Calculated properties

r²SCAN run on Fe2Pd5Au5 (space group #12) finished: volume = 15.6 Å³/atom
HSE06 run on CdUBr6 (space group C2/m) finished: calculated VBM–CBM gap = 2.95 eV
HSE06 + spin-orbit coupling run on Sr2Zr7O16 (space group R-3), electrons finished: Seebeck coefficient α for a doping density of 1e+18/cm³ at 900 K = -833 μV/K, Seebeck coefficient α for a doping density of 1e+19/cm³ at 900 K = -634 μV/K, Seebeck coefficient α for a doping density of 1e+20/cm³ at 900 K = -436 μV/K, Seebeck coefficient α for a doping density of 1e+21/cm³ at 900 K = -238 μV/K
r²SCAN run on Zr8C4O (space group #115), (001)-plane biaxial strain: +0.5% finished: unit cell dimension a = 4.659 Å, lattice constant c = 9.553 Å, density ρ = 6.356 g cm⁻³, ⟨d_NN⟩ = 2.277 Å, smallest first-neighbour distance of carbon = 2.201 Å, longest C bond length in the first coordination shell = 2.335 Å
r2SCAN+rVV10 run on Tl2Hg3Se4 (space group C2/c) finished: volume = 27.7 Å³/atom; vs measured: volume 27.26 Å³/atom (293 K, diffraction)
rev-vdW-DF2 run on B2 InY finished: average DOS within approximately ±0.2 eV of the Fermi level = 0.525 states/eV per atom, Fermi velocity averaged over the Fermi surface = 4.172 10⁵ m/s, polycrystalline shear modulus in the Voigt-Reuss-Hill approximation = 21.75 GPa, Hill-averaged Young's modulus = 58.28 GPa, single-crystal elastic constant C11 = 69.25 GPa, single-crystal elastic constant C12 = 56.45 GPa
isotropic Eliashberg theory in r2SCAN run on SrRh2Ga3 (space group Cmcm) finished: isotropic Migdal–Eliashberg critical temperature = 0.1 K
r²SCAN run on MgCoRuP2 (space group #119) finished: intensity reflection coefficient at 450 nm = 37 %, intensity reflection coefficient at 550 nm = 54 %, intensity reflection coefficient at 633 nm = 56 %, intensity reflection coefficient at 650 nm = 54 %
r²SCAN run on HfO2 (space group #29), O vacancy defect adjacent to substitutional Zr on the Hf site finished: binding energy (energy cost of separating the pair) for (Zr_Hf-Vac_O) (q = +2) from Zr_Hf (q = 0) + Vac_O (q = +2) = 0.00 eV, binding energy (energy cost of separating the pair) for (Zr_Hf-Vac_O) (q = +1) from Zr_Hf (q = 0) + Vac_O (q = +1) = 0.07 eV, binding energy (energy cost of separating the pair) for (Zr_Hf-Vac_O) (q = 0) from Zr_Hf (q = 0) + Vac_O (q = 0) = 0.11 eV, binding energy (energy cost of separating the pair) for (Zr_Hf-Vac_O) (q = -1) from Zr_Hf (q = 0) + Vac_O (q = -1) = 0.21 eV, binding energy (energy cost of separating the pair) for (Zr_Hf-Vac_O) (q = -2) from Zr_Hf (q = 0) + Vac_O (q = -2) = 0.31 eV
r2SCAN+rVV10 with HSE06 band edges run on ordered MgBr0.5Cl1.5 (space group #166), substitutional S on the Cl site, under the most favorable growth conditions for the defect finished: defect formation energy at the valence band maximum (q = +2) = 0.38 eV, defect formation energy at the valence band maximum (q = +1) = 0.67 eV, defect formation energy at the valence band maximum (q = 0) = 1.75 eV, defect formation energy at the valence band maximum (q = -1) = 4.31 eV
RPA+ on r2SCAN's orbitals run on SiGe, K migration by the interstitial mechanism, ordered zinc-blende, charge +1 finished: E_m (3D) = 1.51 eV
r2SCAN + spin-orbit coupling run on Ba2ZnB6O12 (space group P-1), electrons finished: maximum PF/τ at 300 K = 3.2 ×10¹⁰ W/(m K² s), maximum PF/τ at 600 K = 8.0 ×10¹⁰ W/(m K² s), maximum PF/τ at 900 K = 12 ×10¹⁰ W/(m K² s)